Calculated properties

tetragonal GaAl₂N₂P (space group #119) was studied in PET-OMat-S (machine-learned potential), where its volume equals 14 Å³/atom. orthorhombic silver zinc gallium sulfide (AgZn₃GaS₅) (space group #20) was studied in a hybrid's calculation of manganese's light (HSE06 ΔSCF on r2SCAN+U's structure, scaled to measurement), where its energy of Mn²⁺'s emission equals 2.079 eV. BaSr2Sb2 (space group P-3m1) was studied in r2SCAN+rVV10, where its formation energy equals -1.3 eV/atom. Within r2SCAN+U, trigonal barium iron rhodium oxide (BaFeRhO₆) (space group #149) (300 K) is found to have a frequency below which heat is carried (50%) of 64 cm-1 and a frequency below which heat is carried (90%) of 252 cm-1. Within r²SCAN, monoclinic calcium silver silicide (Ca₄Ag₅Si₃) (space group #8) is found to have a states at the Fermi level of 0.34 per eV per atom. Ti3MoNi (space group Cmcm) was studied in r²SCAN, where its plasma frequency equals 2.93 eV, its rms Fermi velocity equals 2.43 ×10⁵ m/s, its resistivity times mean free path equals 15.2 ×10⁻¹⁶ Ω m², its lowest plasma frequency equals 1.98 eV, its highest plasma frequency equals 3.30 eV and its resistivity times mean free path along best axis equals 12.3 ×10⁻¹⁶ Ω m². Within r2SCAN+rVV10, rhombohedral rubidium potassium indium chloride (RbK₂InCl₆) (space group #146) is found to have a hole mass (in the ab plane) of 22 m_e and a hole mass (along c) of 30 m_e. rhombohedral NiGeO₃ (space group #148) was studied in HSE06, on the structure from r2SCAN+U, of the electrons alone, at long wavelengths, where its birefringence equals 0.003 and its refractive index equals 2.016. A film, in (100) orientation, of Mg₄CuZn intermetallic (t ≈ 13 Å, outermost Mg atoms replaced with In) was studied in PBEsol+D3(BJ), where its calculated band gap equals 0.0 eV. Within r²SCAN, trigonal magnesium ruthenium oxide (MgRu₂O₆) (space group #150) is found to have a nearest neighbours (Ru–O) of 1.92 Å and a nearest neighbours (Mg–O) of 2.01 Å. The Cd 3d photoelectron line of zinc blende cadmium selenide (reference: cadmium, in space group 194) was studied in r²SCAN, where its binding energy from the valence band top equals 404.23 eV, its binding energy shift equals -0.97 eV, its initial state part of the shift equals -1.97 eV and its screening part of the shift equals 1.00 eV. Within r2SCAN+rVV10, HfSiO₄(110) (I4₁/amd) with a ZrO₂(110) (P2₁/c) overlayer is found to have a work of separation of 1.27 J/m², a shortest distance across of 1.98 Å and an interface dipole of -1.61 eV.